{"formula": "cubic Ca₃SbCl₃", "sg": "Pm3̄m", "xc": "r2SCAN+rVV10", "volume [Å³ per atom]": 30}
{"formula": "trigonal SrZn₂P₂", "sg": "P3̄m1", "xc": "LAK", "volume [Å³ per atom]": 21}
{"formula": "ThUO2N2", "sg": "R-3m", "xc": "r2SCAN+rVV10", "volume [Å³ per atom]": 14}
{"formula": "CaCu5-type LaCu₅", "xc": "LDA", "volume [Å³ per atom]": 15}
{"formula": "cubic Ni₂ZnGa", "sg": "Fm3̄m", "xc": "r²SCAN", "volume [Å³ per atom]": 12}
{"formula": "BaHgO2", "sg": "R-3m", "xc": "GGA-PBEsol", "volume [Å³ per atom]": 24, "observed": "BaHgO2 (P6322): volume 20.59 Å³/atom (diffraction)"}
{"formula": "wurtzite ZnS", "sg": "P63mc", "case": "-3% biaxial strain in the (0001) plane", "xc": "GGA-PBEsol", "volume [Å³ per atom]": 18, "observed": "unstrained ZnS (P63mc): volume 19.81 Å³/atom (diffraction)"}
{"formula": "tetragonal CSi₇", "sg": "I4̄2m", "xc": "SevenNet-0 (machine-learned potential)", "volume [Å³ per atom]": 17}
{"formula": "AlB2-type yttrium diboride", "case": "3 GPa", "xc": "GGA-PBE", "volume [Å³ per atom]": 12, "observed": "YB2 (P6/mmm) at ambient pressure: volume 12.12 Å³/atom (diffraction)"}
{"formula": "trigonal AuSbTe", "sg": "P3m1", "xc": "r2SCAN+rVV10", "volume [Å³ per atom]": 25}
{"formula": "rock-salt SrO", "sg": "Fm-3m", "xc": "GGA-PBEsol", "volume [Å³ per atom]": 17, "observed": "volume 14.99 Å³/atom (diffraction)"}
{"formula": "tetragonal ordered Sc₀.₅Al₀.₅N", "sg": "P4̄m2", "xc": "GGA-PBEsol", "volume [Å³ per atom]": 12}
{"formula": "NiBe3P2", "sg": "Pn-3m", "xc": "r²SCAN", "volume [Å³ per atom]": 11}
{"formula": "chalcopyrite-type zinc tin diphosphide", "xc": "PET-OMAD-S (machine-learned potential)", "volume [Å³ per atom]": 22}
{"formula": "B2 CoGa", "xc": "LDA", "volume [Å³ per atom]": 11, "observed": "volume 11.92 Å³/atom (diffraction)"}
{"formula": "NaHf2N3", "sg": "P-3m1", "xc": "GGA-PBE", "volume [Å³ per atom]": 13}
{"formula": "half-Heusler TiNiSb", "xc": "optB88-vdW", "volume [Å³ per atom]": 18, "observed": "volume 16.92 Å³/atom (diffraction)"}
{"formula": "AlB2-type magnesium diboride", "sg": "P6/mmm", "case": "-1.6% [0001] uniaxial strain", "xc": "GGA-PBE", "volume [Å³ per atom]": 9, "observed": "unstrained MgB2 (P6/mmm): volume 9.68 Å³/atom (diffraction)"}
{"formula": "tetragonal In₂GaAsSb₂", "sg": "I4̄m2", "xc": "r²SCAN", "volume [Å³ per atom]": 31}
{"formula": "CsIrS2", "sg": "R3m", "xc": "r²SCAN", "volume [Å³ per atom]": 23}
{"formula": "zinc-blende lithium iodide", "sg": "F4̄3m", "xc": "PET-OMAD-S (machine-learned potential)", "volume [Å³ per atom]": 32, "observed": "LiI (Fm-3m): volume 27.00 Å³/atom (diffraction)"}
{"formula": "rock-salt scandium monosulphide", "xc": "TPSS", "volume [Å³ per atom]": 18, "observed": "volume 17.23 Å³/atom (diffraction)"}
{"formula": "tetragonal YFeSi", "sg": "P4/nmm", "xc": "GGA-PBE", "volume [Å³ per atom]": 18}
{"formula": "rhombohedral RbO₃I", "sg": "R3m", "xc": "r²SCAN", "volume [Å³ per atom]": 19, "observed": "RbO3I (Pm-3m): volume 18.47 Å³/atom (diffraction)"}